| Element | First ionisation energy (eV) |
|---|---|
| titanium | 6.83 |
| boron | 8.30 |
| tantalum | 7.55 |
| praseodymium | 5.47 |